Values from experiment

AlP (zincblende, F-43m, Z = 4, 300 K) by measurement -> unit cell volume 163 Å³
YBa3B9O18 (P63/m, 62 atoms per cell) by measurement -> unit cell volume 756.6 Å³
H4CN2O (P-421m, Z = 2, 60 K, diffraction) by measurement -> unit cell volume 145.5 Å³
Ca2Hf7O16 (R-3, hexagonal axes, 75 atoms per cell, diffraction) by measurement -> unit cell volume 915.8 Å³
Y3Al3Fe2O12 (garnet, Ia-3d, 160 atoms per cell, powder, X-ray diffraction) by measurement -> unit cell volume 1794 Å³
SrTl2O4 (Pnma, 28 atoms per cell, diffraction) by measurement -> unit cell volume 399.4 Å³
Co2SiO4 (γ (spinel), Fd-3m, Z = 8, single crystal, X-ray diffraction) by measurement -> unit cell volume 539.4 Å³
C7H7N2O3 (P-1, 38 atoms per cell, 150 K, diffraction) by measurement -> unit cell volume 364.2 Å³
Ir (fcc, Fm-3m, 4 atoms per cell, 293 K) by measurement -> unit cell volume 56.6 Å³
DyH9C4N2O8 (Pca21, Z = 4, 290 K, diffraction) by measurement -> unit cell volume 918.8 Å³
Cs2NaTiF6 (12L elpasolite, Cs2NaCrF6 type, R-3m, hexagonal axes, Z = 6) by measurement -> unit cell volume 1053 Å³
LaEuI4 (C2/c, 24 atoms per cell, diffraction) by measurement -> unit cell volume 917.2 Å³
Ti2Ni (E9_3, Fd-3m, Z = 32, powder, X-ray diffraction) by measurement -> unit cell volume 1450 Å³
SnI4 (cubic, Pa-3, Z = 8) by measurement -> unit cell volume 1827 Å³
CuH6N2Cl2 (Cmcm, 44 atoms per cell, diffraction) by measurement -> unit cell volume 469.4 Å³
C9H7Br2NO2 (Cc, 84 atoms per cell, 213 K, diffraction) by measurement -> unit cell volume 1004 Å³
Al (Fm-3m, 4 atoms per cell, 99.971% purity) by measurement -> unit cell volume 66.41 Å³
Y6Fe23 (Th6Mn23 type, Fm-3m, 116 atoms per cell, X-ray diffraction) by measurement -> unit cell volume 1772 Å³
C8H18Cl3FeN2O6 (C2, Z = 2, 293 K, diffraction) by measurement -> unit cell volume 757.5 Å³
Th2Fe7 (P63/mmc, Z = 4, diffraction) by measurement -> unit cell volume 578.8 Å³
VC (face-centred cubic, Fm-3m, Z = 4) by measurement -> unit cell volume 73.67 Å³
NdVO4 (I41/amd, 24 atoms per cell, diffraction) by measurement -> unit cell volume 345.5 Å³
NpRh3 (AuCu3 type, Pm-3m, 4 atoms per cell, polycrystal, 298 K, X-ray powder diffraction) by measurement -> unit cell volume 64.34 Å³
Rb2C12ON18H6 (C2/c, Z = 4, diffraction) by measurement -> unit cell volume 2072 Å³